Calculations on erbium monosilicide (Cmcm) with PBEsol, Reuss's bound at 300 K yield a Reuss lower bound on the bulk modulus at T = 300 K from GGA-PBEsol of 98 GPa. With PBEsol, Reuss's bound at 300 K, we obtain for SmRhP (I41md) a Reuss lower bound on the bulk modulus at T = 300 K from GGA-PBEsol of 135 GPa. With PBEsol, Reuss's bound at 300 K, we obtain for Zr₂CN (P4/mmm) a Reuss lower bound on the bulk modulus at T = 300 K from GGA-PBEsol of 246 GPa. With PBEsol, Reuss's bound at 300 K, we obtain for Ca₂Li₁₀O₇ (P-3m1) a Reuss lower bound on the bulk modulus at T = 300 K from GGA-PBEsol of 82 GPa. With PBEsol, Reuss's bound at 300 K, we obtain for Ni₅LaP₃ (Cmcm) a Reuss lower bound on the bulk modulus at T = 300 K from GGA-PBEsol of 171 GPa. Calculations on Ag₂Yb (Imma) with PBEsol, Reuss's bound at 300 K yield a Reuss lower bound on the bulk modulus at T = 300 K from GGA-PBEsol of 61 GPa. With PBEsol, Reuss's bound at 300 K, we obtain for MoP2 (Cmc21) a Reuss lower bound on the bulk modulus at T = 300 K from GGA-PBEsol of 184.1 GPa. Measurements on MoP2 (Cmc21) find a bulk modulus of 238 GPa (equation-of-state fit to compression data). Calculations on ZrGeSb (P4/nmm) with PBEsol, Reuss's bound at 300 K yield a Reuss lower bound on the bulk modulus at T = 300 K from GGA-PBEsol of 104.7 GPa. Calculations on Al₂BaSi₂ (Pnma) with PBEsol, Reuss's bound at 300 K yield a Reuss lower bound on the bulk modulus at T = 300 K from GGA-PBEsol of 58.7 GPa. Calculations on Zr₂MnLi₄Br₁₂ (Cmmm) with PBEsol, Reuss's bound at 300 K yield a Reuss lower bound on the bulk modulus at T = 300 K from GGA-PBEsol of 14.7 GPa. With PBEsol, Reuss's bound at 300 K, we obtain for chromium aluminium carbide MAX phase (P6₃/mmc) a Reuss lower bound on the bulk modulus at T = 300 K from GGA-PBEsol of 192.6 GPa. In experiments on Cr2AlC (P63/mmc), the bulk modulus is 166 GPa (compression in a diamond-anvil cell). Calculations on Zr8MoTc (P4/m) with PBEsol, Reuss's bound at 300 K yield a Reuss lower bound on the bulk modulus at T = 300 K from GGA-PBEsol of 107 GPa.